First-principles data

crystal, symmetry, case, method, remark, result, experiment
Na3BP2, P2_1/c, "native Na interstitial, in the growth that favours it most", r2SCAN with HSE06 band edges, further charges may be stable, formation energy at the VBM for charge state +1 -0.92 eV; formation energy at the VBM for charge state -1 4.13 eV, -
orthorhombic CaGe2O5, -, -, HSE06, -, calculated band gap 4.88 eV, -
(1110) Mg2HgZn2Se5 surface, I-4m2, "Mg2HgZn2Se5-terminated, with Mg2HgZn2Se5 beneath, from the bulk band edges", HSE06, -, E_vac − E_CBM 4.18 eV, -
BaNb3S6, P-62m, -, r2SCAN, -, mean atomic volume 23.5 Å³ per atom, -
Cu4SnSiS6, Cm, -3.6% biaxial strain in the (001) plane, GW (G0W0 from PBEsol), -, calculated smallest direct gap 0.951 eV, "unstrained Cu2Sn0.5Si0.5S3 (alloy, Cc): band gap 1.4 eV"
BiPt3O8, P6_3mc, at 600 K, r2SCAN, -, frequency at 50% cumulative lattice thermal conductivity for 100 nm grains 65 1/cm; frequency at 90% cumulative lattice thermal conductivity for 100 nm grains 200 1/cm, -
Y7Sc, Fm-3m, -, r2SCAN, -, shortest Y–Sc bond length 3.59 Å; distance between nearest yttrium atoms 3.59 Å, -
NbTaAl6, C2/m, -, r2SCAN, doubtful, electron-phonon mass enhancement parameter λ 0.104; electron mean free path (EMFP) at 300 K 39.27 nm, -
Al3O3N, R-3m, at 600 K, r2SCAN, -, wavenumber below which vibrational modes carry 50% of the heat current 148 1/cm; wavenumber below which vibrational modes carry 90% of the heat current 397 1/cm, -
C17H15NO4, P-1, -, r2SCAN+rVV10, -, average QTAIM charge of C 0.28 e; average QTAIM charge of H 0.09 e; average QTAIM charge of O -1.19 e; average QTAIM charge of N -1.36 e, -
Ba2NiN2, I4/mmm, -, r2SCAN, -, energy above the ground-state hull 0.0 meV atom⁻¹; cohesive energy of the solid 4.29 eV per atom; ρ 5.60 g/cm3, -
luzonite Ga3AlAs4, -, -, HSE06+SOC, -, relaxation-time-normalized electrical conductivity of the undoped crystal at 900 K 0.00032 ×10¹⁸ per Ω m s, -
Ga2GeO5, Cmcm, Ga antisite on the Ge site, r2SCAN with HSE06 band edges, -, ZPL energy for electron capture by the 0 charge state 3.18 eV; structural relaxation energy after a defect of charge 0 captures an electron 1.32 eV; average phonon energy for electron capture in charge state 0 55 meV; lower bound on the Huang–Rhys factor S for electron capture in charge state 0 23.9; classical nonradiative multiphonon (NMP) barrier for electron capture in charge state 0 0.65 eV; emission maximum assuming radiative electron capture by a center of charge 0 1.85 eV, -
YPt2Al9, I41/amd, -, r2SCAN, -, bare intraband plasma frequency ħω_p 3.19 eV; smallest eigenvalue of the unscreened plasma frequency tensor 2.75 eV; lowest bulk plasmon energy 16.86 eV; plasmonic figure of merit −ε′/ε″ at 633 nm 0.26; solar absorptance α_s (opaque) 33 %; VLT (10 nm film) 14 %, -
minium (Pb3O4), -, -, r2SCANh, -, static relative permittivity 14.9, static permittivity 17.8
amorphous Si73P16B11 oxide, -, -, r2SCAN+rVV10, a learned potential made the glass; this method failed its lab check; its conductivities tend to be low, Allen–Feldman (AF) thermal conductivity at T = 300 K 0.822 W/mK; coefficient of thermal diffusivity at 300 K 0.492 mm²/s, -